Calculated properties

Formula	Space group	Case	Method	Result	measured
FeNb3S6	P6_322	(0001) face, outermost layer a half-occupied layer of Fe, subsurface 3 S	r²SCAN	local magnetic moment of the topmost Fe atoms 2.97 μB	-
Ba2CoN2	I4/mmm	-	r²SCAN	θCW 0.84 K	-
RbPbPS4	Pnma	-	r2SCAN+rVV10	calculated dE_g^dir/d ln V 1.88 eV; bulk modulus under hydrostatic loading 20.7 GPa	-
SrLa2Rh4As4	Pmmm	-	r²SCAN	N(EF) 0.45 per eV per atom	-
sodium monouranate	Pbam	-	r2SCANh	calculated Eg (direct) 3.24 eV; calculated Eg (with SOC) 2.93 eV; density ρ 6.02 g/cm3; decomposition energy ΔEd (compound minus competing phases) -25 meV/atom	Na2UO4 (orthorhombic, Fmmm): density 5.51 g/cm³
Hf4C2AsSe	P-6m2	-	r²SCAN	ΔHf -1.21 eV atom⁻¹	-
VNb	P4/nmm	-	PBEsol	lowest q = 0 optical phonon frequency ν_opt (minus sign if imaginary) 118.4 1/cm	-
PtSbS	P2_13	(2 1 0) face, outermost layer S, subsurface S and 2 Pt	r²SCAN	perpendicular relaxation of the outermost sulfur atoms away from the slab's central plane -0.25 Å	-
TiMo4	C2/m	+3% biaxial strain in the (010) plane	EAM (force field)	strain energy Es 31.25 meV/atom; average of the two in-plane principal stresses (tension taken as positive) 9.868 GPa	-
Li2LaAlO4	I-42m	-	PBEsol, at the ground state's structure	estimated depth of the Ce³⁺ 5d level below the conduction band edge 0.69 eV	-
Sc2ZrTiCo4	P4/mmm	+2.4% biaxial strain in the (100) plane	PBEsol+DMFT	calculated bandgap 0.00 eV	-
cubic potassium hexabromostannate(IV)	Fm-3m	-	r2SCAN+rVV10	mean atomic volume 32.1 Å^3/atom	-
LaNiBC	P4/nmm	-	r²SCAN	density ρ 6.60 g/cm3; cohesive energy of the solid 5.99 eV atom⁻¹; N(EF) 0.236 per eV per atom	-
Hf2TiNi3PdAs4	Pm	-	r²SCAN	principal EFG component Vzz at the Ti site -1.70 ×10²¹ V/m²; EFG asymmetry parameter η at the Ti site 0.24; absolute value of the nuclear quadrupole coupling constant of titanium 10.2 MHz; highest-frequency Ti NQR line 2.17 MHz	-
B4PAsSb2	Amm2	-1.5% biaxial strain in the (010) plane	vdW-DF3-opt2	strain energy Es 6.785 meV/atom; average of the two in-plane principal stresses (tension taken as positive) -4.784 GPa	-
Hf3ZrN3	R3m	-	PBEsol	lowest q = 0 optical phonon frequency ν_opt (minus sign if imaginary) 44.09 1/cm	-
double perovskite La2MnCrO6	-	-	HSE06	largest absolute integrated magnetization in any Mn atomic sphere 3.26 μB; largest absolute integrated magnetization in any Cr atomic sphere 2.45 μB	-
CaIrSi3	I4mm	-	r²SCAN	temperature coefficient of resistivity at 300 K 0.38 % per K; resistivity ρ at T = 77 K 4.3 micro-ohm cm; 8 nm wire resistivity at 300 K along the best of three axes 42 micro-ohm cm; current-weighted electron mean free path at 300 K 5.4 nm; Drude momentum relaxation time at 300 K 7.4 fs; κe (Wiedemann–Franz, 300 K) 22 W/m-K	-
Ba4Ti3O10	Fmm2	F substitutional on O (F_O), site 8c at 0 0.2 0.52, in the growth that favours it most	r2SCAN with HSE06 band edges	formation energy in the +1 charge state with the Fermi level at the valence band maximum -3.45 eV; formation energy in the 0 charge state with the Fermi level at the valence band maximum -0.08 eV	-
lithium copper pyrophosphate	C2/c	-	r2SCAN+U	largest on-site spin moment (sphere-integrated) 0.74 μB; mean spin splitting ⟨ΔEs⟩ of the filled bands (topmost 1 eV) 0.023 eV; avg. spin splitting (CBM to CBM + 1 eV) 0.009 eV; relative energy of the lowest-lying non-altermagnetic spin structure (lowest altermagnet taken as zero) 0.0 meV per magnetic atom	-
zinc blende gallium mononitride	-	-	HSE06+D3	mean atomic volume 11.1 Å^3/atom	GaN (P63mc): volume 11.52 Å³/atom (diffraction)
P21/m Ta2Se3(10-1) on Pm-3m CsHgF3(100)	-	-	r2SCAN+rVV10	minimum interfacial distance 2.04 Å; interface dipole potential step ΔV -0.22 eV	-
Tl(0001) on Ti-ended Ti5Si3(0001) (Mn5Si3 structure)	-	-	r2SCAN+rVV10	interface separation energy 1.77 J/m^2; work of adhesion (lesser of the work of separation and twice the metal surface energy) 0.94 J/m^2; θc 0 degrees; interfacial spacing d 1.59 Å	-
Ga3Al2As3P2	Cm	+2.25% shear strain between [001] and [010]	HSE06	average nearest-neighbor distance 2.393 Å; minimum distance from Ga to its nearest neighbors 2.370 Å; first-shell Ga bond distance (max.) 2.461 Å	-
BiInS	Pnma	-	r2SCAN+rVV10 shifted to the HSE06 gap	calculated blueshift of the absorption onset from the bandgap 0.32 eV; threshold energy for direct absorption of 10 per micrometer 1.75 eV; α_direct at λ = 589 nm 16 per μm; photovoltaic efficiency limit of a 0.5 μm film from direct optical transitions 23.1 %	-
C2HgN2Se2	C2/m	-	r2SCAN+D3(BJ)	me* 0.71 m₀	-
NaScIn2Br6	R3	-	r2SCAN+rVV10	me* in the ab plane 5.3 m₀; me* along c 3.3 m₀	-
SrHfAu2	P4/mmm	on the lattice of SrHfPd2	PBEsol	lowest q = 0 optical phonon frequency ν_opt (minus sign if imaginary) 77.98 1/cm	-
K4Y3PaTe8	R-3m	-	r2SCAN+rVV10	ΔHf -1.52 eV atom⁻¹	-
NiZr2O5	Pnma	-	r2SCAN+U	maximum local moment m_max 1.68 μB; magnetic polarization J 0.00 T; energetic preference for ferromagnetism over the lowest-lying alternative ordering -7 meV per magnetic atom	-
LiMgMnIn13GaAs16	P1	-	r2SCAN+rVV10	mean atomic volume 26.6 Å^3/atom	-
CrNi	P4/mmm	-	r²SCAN	magnetic polarization J 0.094 T; DOS spin polarization at EF 9 %	-